When TlCu2O4 (C2/c) is calculated with DFT-r2SCAN, the effective mass of electrons is 0.96 m_e. We ran DFT-r2SCAN on La2AuSi2 (C2/m) and found that its shear modulus G is 43.7 GPa, its E-modulus is 110 GPa, its Poisson's ratio (μ) is 0.26, its crystal density is 7.22 g/cm3, its bulk modulus B is 75.5 GPa and its universal anisotropy index A^U is 0.33. We ran DFT-r2SCAN on LiCu2PSe4 (I-42m) and found that its nearest-neighbour bond length d(P–Se) is 2.25 Å, its nearest-neighbour bond length d(Cu–Se) is 2.40 Å and its nearest-neighbour bond length d(Li–Se) is 2.59 Å. When GeIF3 (Cmc2_1) (3 GPa) is calculated with TASK, the calculated min. direct gap is 4.217 eV. When PdAuAg2Bi6 (P2) is calculated with MACE-MPA-0 (machine-learned potential), the lowest zone-center optical phonon frequency (negative if imaginary) is 19.43 cm⁻¹. We ran DFT-r2SCAN on ZrTi2Co (P4/mmm) and found that its avg. Bader charge (Zr) is -0.05 e, its avg. Bader charge (Ti) is 0.79 e and its avg. Bader charge (Co) is -1.52 e. When Ca2AuN (Cmcm) is calculated with HSE06 + SOC, the S (undoped, 600 K) is 22 μV/K. When V6RhIr (Pm-3) is calculated with DFT-r2SCAN, the V–V nearest-neighbor distance is 2.38 Å, the nearest-neighbour bond length d(V–Ir) is 2.66 Å and the nearest-neighbour bond length d(V–Rh) is 2.66 Å. When CaEuFeNbO6 (F-43m) is calculated with r²SCAN+U, the net spin moment is 0.2 Bohr magnetons per atom. When K2GeCl4F2 (C2/m) is calculated with DFT-r2SCAN, the valence-band separation Ev1 − Ev2 is 0.52 eV. When NiRhTeO6 (P4_2nm) is calculated with r²SCAN+U, the effective mass of electrons is 6.00 m_e. When CuZn2AlTe4 (I-42m) is calculated with DFT-r2SCAN, the ΔEf is -0.5 eV per atom. We ran r²SCAN + SOC on valence-band holes in CaY2S4 (Pnma) and found that its Seebeck coefficient at 600 K and a carrier concentration of 1e+18 cm⁻³ is 599 μV/K, its Seebeck coefficient at 600 K and a carrier concentration of 1e+19 cm⁻³ is 401 μV/K, its Seebeck coefficient at 600 K and a carrier concentration of 1e+20 cm⁻³ is 210 μV/K and its Seebeck coefficient at 600 K and a carrier concentration of 1e+21 cm⁻³ is 60 μV/K. When CaYAgS3 (C2/m) is calculated with DFT-HSE06, the electronic part of the relative permittivity (εel) is 5.87, the index of refraction (n) is 2.42, the Δn is 0.017, the reflectance R (hν < Eg) is 0.173 and the electronic polarizability is 19.6 Å³ per formula unit. We ran AMSET without the carriers' screening of phonons (r²SCAN's bands fitted to HSE06's, with spin-orbit coupling) on BaSi2-type BaGe2 (temperature: 600, bands: hse06, carriers: holes, doping: 19) and found that its AMSET hole drift mobility at T = 600 K is 22 cm2/V·s, its hole mobility μh at 600 K along the second-highest-mobility axis (AMSET) is 15 cm2/V·s, its polar optical phonon (POP) fraction of intrinsic hole scattering at 600 K is 98 %, its intrinsic hole–polar-phonon scattering rate at 600 K is 130.0 per ps, its AMSET-calculated mobility at 600 K for a hole concentration of 10¹⁹ cm⁻³ is 19 cm2/V·s and its AMSET electrical conductivity at 600 K for a hole concentration of 10¹⁹ cm⁻³ is 31 S/cm. We ran DFT-r2SCAN on a (010)-oriented Cu2GeTe2S surface (Imm2) and found that its work function Φ is 4.9 eV. We ran DFT-r2SCAN on Nb4InC2Se (P-6m2) and found that its electric field gradient (EFG) Vzz at indium nuclei is -22.5 ×10²¹ V/m², its EFG asymmetry parameter η at the In site is 0.00, its magnitude of the In quadrupole coupling constant is 419 MHz, its highest zero-field quadrupole resonance frequency of the In nuclei is 69.9 MHz, its electric field gradient (EFG) Vzz at carbon nuclei is 0.28 ×10²¹ V/m² and its EFG asymmetry parameter η at the C site is 0.00. We ran DFT-r2SCAN on a (101)-oriented Rb2RuO4 surface (Pnma) (2 O termination above Rb) and found that its surface relaxation Δz of the outer O atoms (relative to the slab center, outward positive) is -0.09 Å. When electron transport in ordered Ba0.5Sr0.5ZnOTe (P3m1) is calculated with HSE06 + SOC, the Seebeck coefficient at 300 K and a carrier concentration of 1e+18 cm⁻³ is -300 μV/K, the Seebeck coefficient at 300 K and a carrier concentration of 1e+19 cm⁻³ is -125 μV/K and the Seebeck coefficient at 300 K and a carrier concentration of 1e+20 cm⁻³ is -61 μV/K. We ran DFT-HSE06 on a (311)-oriented β1-Ni3Si surface (7.3-Å-thick slab) (remark: doubtful: it includes the strain energy of another functional's geometry) and found that its γ_surf is 2.4 J m⁻². When SrIn2O4 (Pnma) is calculated with DFT-PBEsol, the V/N is 13 Å³/atom. In the lab, it shows a volume of 13.10 Å³/atom (diffraction). We ran DFT-r2SCAN on In2Ti3Se6 (P-1) and found that its In 5s orbital occupancy per atom is 1.7, its EF-referenced center of mass of the occupied In 5s partial DOS is -3.93 eV, its In 5p orbital occupancy per atom is 1.1, its Ti 3d orbital occupancy per atom is 2.7, its EF-referenced center of mass of the occupied Ti 3d partial DOS is -2.60 eV and its Se 4p orbital occupancy per atom is 4.6. We ran r²SCAN+U on Ti15TaO32 (P-4m2) and found that its net spin moment is 0.0 Bohr magnetons per atom. We ran r²SCAN + SOC on Fr2NaFeF6 (Fm-3m) and found that its MAE/V is -0.023 MJ/m³ and its magnetic anisotropy energy (MAE) is -0.025 meV per magnetic atom.